Simulation summary

formula  symmetry  case  functional  result  experiment
iron orthovanadate  Imma  -  AM05  highest spin moment of any atom 3.766 Bohr magnetons  FeVO4 (P-1): ordered moment = 4.51 μB (for Fe, the largest of three sites, along the ellipse's major axis, at 2 K, by neutron diffraction)
La₃Mo₂N₆  I4/mmm  -  DFT-r2SCAN  worst-axis resistivity scaling figure of merit ρ0 × λ 128 ×10⁻¹⁶ Ω m²  -
ZrCu2Sn  P63/mmc  -1.2% biaxial strain in the (0001) plane  DFT-HSE06  calculated band gap Eg 0.00 eV  -
Zr₂PdH₂ (0 0 1) surface  I4/mmm  terminated by Pd over Zr  DFT-r2SCAN  work function Φ 4.31 eV  -
Ag(111) [Fm-3m] grown on Sr₄P₂O(001) [I4/mmm]  -  -  r2SCAN+rVV10  closest atomic contact across the interface 2.57 Å; interface dipole 2.17 eV  -
Zr₆MnGe₂  P-62m  -  DFT-r2SCAN  electronic DOS at the Fermi energy 0.87 per eV per atom  -
Heusler Ni₂CuSn  -  uniaxial [110] strain of +3%  DFT-HSE06  volume per atom 13.0 Å^3/atom  unstrained Ni2CuSn (Fm-3m): volume = 13.05 Å³/atom (diffraction)
La2MnZrS6  P21/c  -  DFT-r2SCAN  G 33.8 GPa; modulus of elasticity in tension 88.2 GPa; Poisson's ratio σ 0.30; density ρ 4.51 g/cc; bulk modulus 74.0 GPa; universal anisotropy factor AU 0.25  -